{"formula": "RbCd2Cl5", "sg": "Cmcm", "xc": "r2SCAN+rVV10", "mean Bader atomic volume of rubidium [Å3]": 26.7, "mean Bader atomic volume of cadmium [Å3]": 16.1, "mean Bader atomic volume of chlorine [Å3]": 30.0}
{"formula": "Ac₅TlAl₅", "sg": "P6̄m2", "xc": "DFT-r2SCAN", "Drude plasma energy ħΩ_p [eV]": 2.28, "RMS Fermi velocity [×10⁵ m/s]": 3.04, "product of electrical resistivity ρ and carrier mean free path λ [×10⁻¹⁶ Ω m²]": 29.9}
{"formula": "CuSbS₄", "sg": "C2/c", "xc": "HSE06+D3(BJ)", "volume per atom [Å^3/atom]": 23.8}
{"formula": "Sc₂RuGa₃", "sg": "R3̄m", "xc": "DFT-r2SCAN", "per-atom electron population of the occupied Ga(4p) states": 2.4, "DOS-weighted average of E − EF over occupied Ga 4p states [eV]": -3.55}
{"formula": "Lu₂Pd₂In", "sg": "P4/mbm", "xc": "DFT-r2SCAN", "volume per atom [Å^3/atom]": 20.8}
{"formula": "Mn₂Ni₂IrPtAl₂", "sg": "P4̄m2", "xc": "DFT-r2SCAN", "bare intraband plasma frequency ħω_p [eV]": 5.59, "lowest principal unscreened plasma frequency [eV]": 5.51, "energy of the lowest-lying plasmon [eV]": 18.00, "plasmonic figure of merit −ε′/ε″ at 633 nm": 0.03, "solar absorptance of an opaque sample [%]": 42, "visible transmittance T_vis at a film thickness of 10 nm [%]": 33}
{"formula": "Rb₃AgU₂Se₆", "sg": "C2/m", "xc": "r2SCAN+rVV10", "Ag 4d contribution to N(EF) in states per eV per Ag atom": 0.004, "U 6d contribution to N(EF) in states per eV per U atom": 0.059, "U 5f contribution to N(EF) in states per eV per U atom": 0.85, "Se 4p contribution to N(EF) in states per eV per Se atom": 0.041}
{"formula": "WRuIr₂", "sg": "Cmcm", "xc": "DFT-r2SCAN", "R(450 nm) [%]": 62, "R(550 nm) [%]": 60, "R(633 nm) [%]": 57, "R(650 nm) [%]": 57}
{"formula": "alpha-MoSi2", "sg": "I4/mmm", "case": "dilute Te solute", "xc": "DFT-r2SCAN", "remark": "it replaces Si", "heat of solution ΔH_sol at the solubility limit [eV]": 3.04, "solute-induced volume change [Å³ per solute atom]": 10.0}
{"formula": "SrGa₂Te₄", "sg": "I422", "xc": "evGW0@r2SCAN", "calculated VBM–CBM gap [eV]": 1.42, "observed": "SrGa2Te4 (I4/mcm): band gap 0.93 eV (powder, 295 K, diffuse reflectance)"}
{"formula": "CsTl₂Br₂Cl", "sg": "I4/mmm", "xc": "r2SCAN+rVV10", "magnitude of the Cl quadrupole coupling constant [MHz]": 6.20, "highest zero-field quadrupole resonance frequency of the Cl nuclei [MHz]": 3.10}
{"formula": "KRuInH₆", "sg": "P312", "xc": "DFT-r2SCAN", "energy above the convex hull [meV/atom]": 0.0, "atomization energy per atom [eV/atom]": 2.80, "calculated density [g/cm^3]": 3.72}